[DFT (r2SCAN)] CsK3Au2H6 [P-3m1]: theoretical minimum direct band gap with spin-orbit coupling = 1.65 eV
[r²SCAN+rVV10] BaSc₂Te₄ [Pnma]: theoretical minimum direct band gap with spin-orbit coupling = 0.44 eV
[DFT (r2SCAN)] AcCrO₄Cl [C2/m]: theoretical minimum direct band gap with spin-orbit coupling = 2.31 eV
[r²SCAN+rVV10] Cs₂Cd₃I₈ [Cm]: theoretical minimum direct band gap with spin-orbit coupling = 2.66 eV
[r²SCAN+rVV10] Cs₂ThI₂Br₄ [I4/mmm]: theoretical minimum direct band gap with spin-orbit coupling = 3.68 eV
[r²SCAN+rVV10] AuSn2SeS3 [R-3m]: theoretical minimum direct band gap with spin-orbit coupling = 0.68 eV
[r²SCAN+rVV10] CaSc₂Te₄ [Imma]: theoretical minimum direct band gap with spin-orbit coupling = 0.19 eV
[DFT (r2SCAN)] SnCO3 [Pnma]: theoretical minimum direct band gap with spin-orbit coupling = 3.71 eV
[DFT (r2SCAN)] Hf3Pd3Sb4 [I-43d]: theoretical minimum direct band gap with spin-orbit coupling = 0.97 eV
[DFT (r2SCAN)] SrBiVO₅ [P1̄]: theoretical minimum direct band gap with spin-orbit coupling = 3.23 eV
[DFT (r2SCAN)] arsenopyrite-type RuSbS: theoretical minimum direct band gap with spin-orbit coupling = 1.19 eV
[r²SCAN+rVV10] Sr4CaTe5 [I4/mmm]: theoretical minimum direct band gap with spin-orbit coupling = 1.82 eV
[r²SCAN+rVV10] MoTeSe [P-3m1]: theoretical minimum direct band gap with spin-orbit coupling = 1.23 eV
[r²SCAN+rVV10] Sr₃LaBi₃ [P2₁3]: theoretical minimum direct band gap with spin-orbit coupling = 0.49 eV
[r²SCAN+rVV10] Ra2NBr [R-3m]: theoretical minimum direct band gap with spin-orbit coupling = 1.11 eV
[r²SCAN+rVV10] (TeCl3)(AsF6) [P21/c]: theoretical minimum direct band gap with spin-orbit coupling = 4.25 eV
[DFT (r2SCAN)] Rb3Tl3SnO8 [R-3m]: theoretical minimum direct band gap with spin-orbit coupling = 1.55 eV
[DFT (r2SCAN)] Ca₄Bi₂O₉ [P3̄c1]: theoretical minimum direct band gap with spin-orbit coupling = 2.20 eV
[DFT (r2SCAN)] CuTaO₃ [C2/m]: theoretical minimum direct band gap with spin-orbit coupling = 1.78 eV [experiment: CuTaO3 (R-3c): band gap 2.23 eV (powder, diffuse reflectance)]
[r²SCAN+rVV10] C₁₀H₄O₄Pb [P1̄]: theoretical minimum direct band gap with spin-orbit coupling = 3.12 eV
[r²SCAN+rVV10] RbAgHfTe3 [P21/m]: theoretical minimum direct band gap with spin-orbit coupling = 0.31 eV
[r²SCAN+rVV10] (H₃O)UO₂(HSeO₃)(SeO₄) [P2₁/c]: theoretical minimum direct band gap with spin-orbit coupling = 2.43 eV
[r²SCAN+rVV10] Cs₃Tl₂I₃Br₂ [I4/mmm]: theoretical minimum direct band gap with spin-orbit coupling = 3.37 eV
[r²SCAN+rVV10] Tl₂CaNb₂O₇ [C2/m]: theoretical minimum direct band gap with spin-orbit coupling = 2.45 eV